Formula, Symmetry, Case, Functional, Remark, Result, observed
C1 Nb1 W1, Pmn21, -, PW91, doubtful: it includes the strain energy of another functional's geometry, energy of formation -0.37 eV/atom, -
Li2 O3 Ti1, Cmc21, temperature: 300, "Boltzmann equation in PET-MAD, on a structure that the potential relaxed and DFT didn't", -, "mean lattice thermal conductivity at 300 K by the Boltzmann equation in a learned potential 12.48 W/(m K); lattice thermal conductivity in its best direction at 300 K by the Boltzmann equation in a learned potential 16.60 W/(m K); lattice thermal conductivity in its worst direction at 300 K by the Boltzmann equation in a learned potential 9.39 W/(m K); ratio of the best direction's lattice thermal conductivity to the worst's at 300 K by the Boltzmann equation in a learned potential 1.77; mean lattice thermal conductivity with one isotope of each element at 300 K by the Boltzmann equation in a learned potential 12.65 W/(m K); mean width of the phonons, as a share of their frequency, at 300 K by the Boltzmann equation in a learned potential 1.4 %", "Li2 O3 Ti1 (C2/c): thermal conductivity 3 W/(m K) (polycrystal, 300 K, laser flash diffusivity and heat capacity)"
Ca1 In2 Pd1, Cmcm, -, r2SCAN meta-GGA, -, net moment 0.00 μB/atom, -
Cl1 Cu1 Se1 Te1, P21/c, -, r²SCAN+rVV10, -, energy of formation -0.40 eV/atom, -
Ba2 Li1 O4 Sc1, P4/mmm, under biaxial strain of -1% in the (001) plane, HSE06 hybrid DFT, -, calculated smallest direct gap 3.213 eV, -
Hg1 I4 Li2, P-4m2, -, r²SCAN with spin-orbit coupling, -, share of the conduction edge's spins on one axis in r2SCAN 50 %; spin splitting at the conduction edge in r2SCAN 23 meV; spin splitting at the valence edge in r2SCAN 23 meV; linear coefficient of the conduction edge's spin splitting in r2SCAN 0.45 eV Å, -
Bi1 O8 Sm1 V2, I-4m2, -, HSE06 hybrid DFT, 4f levels left out, calculated band gap 4.36 eV, -
MoO3·2H2O, P21, -, r²SCAN+rVV10, -, energy of formation -1.47 eV/atom, "MoO3(H2O)2 (sidwillite, P21/c): formation enthalpy -1387 kJ/mol (298 K)"